Computed values

compound; space group; system; observed; functional; remark; result
SrGaAs; P3m1; -; -; PET-OMat-S+D3(BJ) (machine-learned potential); -; "Hill-averaged shear modulus GH 25.74 GPa; polycrystalline Young's modulus (Hill) 64.35 GPa; c11 85.60 GPa; c12 25.03 GPa; c13 30.46 GPa; c33 51.77 GPa"
double perovskite Ba2MnWO6; Fm-3m; -; ordered moment = 4.5 μB (for Mn, give or take 0.1, at 2 K, by neutron diffraction, on a powder); DFT-r2SCAN; not the ground state; "Hill-averaged shear modulus GH 67.93 GPa; polycrystalline Young's modulus (Hill) 174.9 GPa; c11 208.4 GPa; c12 101.5 GPa; c44 79.76 GPa; maximum local spin moment 4.494 Bohr magnetons"
GaAlBAs3; Pm; -; -; PET-OMat-S (machine-learned potential); -; "Hill-averaged shear modulus GH 51.68 GPa; polycrystalline Young's modulus (Hill) 126.7 GPa; ω_max(Γ) of the simulation cell 592.9 cm-1; ν (Hill average) 0.226; empirical Vickers hardness estimate 7.803 GPa; longitudinal sound velocity vl (polycrystalline) 5.644 km s⁻¹"
Sr2MnO2Cl2; I4/mmm; -; -; SevenNet-l3i5 (machine-learned potential); -; "Hill-averaged shear modulus GH 28.18 GPa; polycrystalline Young's modulus (Hill) 73.03 GPa; c11 120.2 GPa; c12 63.04 GPa; c13 30.59 GPa; c33 75.46 GPa"
Al3InGa2As2P4; C2; -; -; PET-OMAD-S (machine-learned potential); -; "Hill-averaged shear modulus GH 37.64 GPa; polycrystalline Young's modulus (Hill) 96.45 GPa; ω_max(Γ) of the simulation cell 420.1 cm-1; enthalpy of mixing ΔH_mix from the I-4m2 end members In2GaAsP2 and Al2GaAsP2 2.238 meV per atom; ν (Hill average) 0.281; empirical Vickers hardness estimate 5.684 GPa"
TaNbCN; Pmma; -; -; PET-OMat-S (machine-learned potential); -; "Hill-averaged shear modulus GH 149.5 GPa; polycrystalline Young's modulus (Hill) 386.6 GPa; ν (Hill average) 0.293; longitudinal sound velocity vl (polycrystalline) 6.730 km s⁻¹; transverse sound velocity vt of the polycrystalline aggregate 3.640 km s⁻¹; Debye temperature from elastic constants 543.3 K"
cinnabar HgTe; -; -; HgTe (F-43m): shear modulus = 14.7 GPa, Young's modulus = 39.4 GPa (290 K, Hill average from single-crystal stiffnesses); DFT-PBEsol; -; "Hill-averaged shear modulus GH 14.76 GPa; polycrystalline Young's modulus (Hill) 38.34 GPa; c11 47.92 GPa; c12 16.64 GPa; c13 26.03 GPa"
Zr2N2O; I4/mmm; -; -; DFT (LDA); -; "Hill-averaged shear modulus GH 39.14 GPa; polycrystalline Young's modulus (Hill) 108.7 GPa; c11 197.2 GPa; c12 137.0 GPa; c13 134.8 GPa"
LaSbP2; Cm; -; -; DFT-PBEsol; -; "Hill-averaged shear modulus GH 34.96 GPa; polycrystalline Young's modulus (Hill) 89.33 GPa; ν (Hill average) 0.278; longitudinal sound velocity vl (polycrystalline) 4.460 km s⁻¹; transverse sound velocity vt of the polycrystalline aggregate 2.475 km s⁻¹; Debye temperature from elastic constants 286.7 K"
GeS2; I-42d; -; GeS2 (amorphous): shear modulus = 8.9 GPa, Young's modulus = 20 GPa; DFT-PBEsol; -; "Hill-averaged shear modulus GH 14.24 GPa; polycrystalline Young's modulus (Hill) 35.04 GPa; c11 41.65 GPa; c12 -1.36 GPa; c13 23.40 GPa; c33 41.22 GPa"
WNi4Al; F-43m; on the lattice of WMn4Al; -; DFT-r2SCAN; doubtful; "Hill-averaged shear modulus GH 64.77 GPa; polycrystalline Young's modulus (Hill) 174.7 GPa; c11 274.0 GPa; c12 151.5 GPa; c44 67.23 GPa; maximum local spin moment 0.292 Bohr magnetons"
Cr2MoRh6Pt3; C2/m; -; -; SevenNet-0 (machine-learned potential); -; "Hill-averaged shear modulus GH 64.53 GPa; polycrystalline Young's modulus (Hill) 177.9 GPa; ω_max(Γ) of the simulation cell 210.2 cm-1; ν (Hill average) 0.379; longitudinal sound velocity vl (polycrystalline) 4.951 km s⁻¹; transverse sound velocity vt of the polycrystalline aggregate 2.189 km s⁻¹"
Zr2Ti4CuAgN2; I4/mmm; -; -; PET-MAD-S 1.6 (machine-learned potential); -; "Hill-averaged shear modulus GH 56.32 GPa; polycrystalline Young's modulus (Hill) 150.4 GPa; ω_max(Γ) of the simulation cell 684.7 cm-1; ν (Hill average) 0.335; longitudinal sound velocity vl (polycrystalline) 5.970 km s⁻¹; transverse sound velocity vt of the polycrystalline aggregate 2.971 km s⁻¹"
ordered GaP0.4As0.4Sb0.2; I-4m2; -; -; PET-OMAD-S (machine-learned potential); -; "Hill-averaged shear modulus GH 37.07 GPa; polycrystalline Young's modulus (Hill) 93.60 GPa; c11 122.4 GPa; c12 27.75 GPa; c13 48.17 GPa; c33 98.70 GPa"
cubic KNbO3; -; -; C11 = 255 GPa (cubic perovskite), C12 = 80 GPa (cubic perovskite), C44 = 90 GPa (cubic, high-temperature cubic phase); vdW-DF-cx; -; "Hill-averaged shear modulus GH 115.9 GPa; polycrystalline Young's modulus (Hill) 287.4 GPa; c11 410.1 GPa; c12 71.84 GPa; c44 89.57 GPa; ν (Hill average) 0.240"
Na3Ti2CoO6; C2/m; -; -; SevenNet-0 (machine-learned potential); -; "Hill-averaged shear modulus GH 45.12 GPa; polycrystalline Young's modulus (Hill) 117.6 GPa; ω_max(Γ) of the simulation cell 491.1 cm-1; enthalpy of mixing ΔH_mix from the R-3m end members NaCoO2 and NaTiO2 -217.1 meV per atom; ν (Hill average) 0.304; longitudinal sound velocity vl (polycrystalline) 6.258 km s⁻¹"
Ga3NPSb; P3m1; -; -; MACE-MPA-0 (machine-learned potential); -; "Hill-averaged shear modulus GH 16.11 GPa; polycrystalline Young's modulus (Hill) 44.27 GPa; c11 70.84 GPa; c12 42.21 GPa; c13 53.26 GPa; c33 105.7 GPa"
TiCu2Al; P6_3/mmc; -; -; EAM (force field); -; "Hill-averaged shear modulus GH 18.91 GPa; polycrystalline Young's modulus (Hill) 52.48 GPa; c11 109.3 GPa; c12 85.72 GPa; c13 45.68 GPa; c33 129.2 GPa"
Mg4SnS4Te; R3m; -; -; PET-OMat-S (machine-learned potential); -; "Hill-averaged shear modulus GH 35.83 GPa; polycrystalline Young's modulus (Hill) 89.25 GPa; c11 100.8 GPa; c12 32.03 GPa; c13 37.69 GPa; c33 110.7 GPa"
Ga2Al5P7; R3m; -; -; SevenNet-l3i5+D3(BJ) (machine-learned potential); -; "Hill-averaged shear modulus GH 41.43 GPa; polycrystalline Young's modulus (Hill) 107.9 GPa; c11 156.1 GPa; c12 63.11 GPa; c13 52.31 GPa; c33 168.3 GPa"
HfSnSi2O8; I-4m2; -; -; PET-OMat-S (machine-learned potential); -; "Hill-averaged shear modulus GH 94.05 GPa; polycrystalline Young's modulus (Hill) 243.7 GPa; c11 363.8 GPa; c12 51.05 GPa; c13 139.4 GPa; c33 435.9 GPa"
SiSe; Fm-3m; -; -; rev-vdW-DF2; -; "Hill-averaged shear modulus GH 47.47 GPa; polycrystalline Young's modulus (Hill) 113.6 GPa; structural energy difference relative to the Cmc21 form 292.0 meV per atom; ν (Hill average) 0.197; longitudinal sound velocity vl (polycrystalline) 5.376 km s⁻¹; transverse sound velocity vt of the polycrystalline aggregate 3.303 km s⁻¹"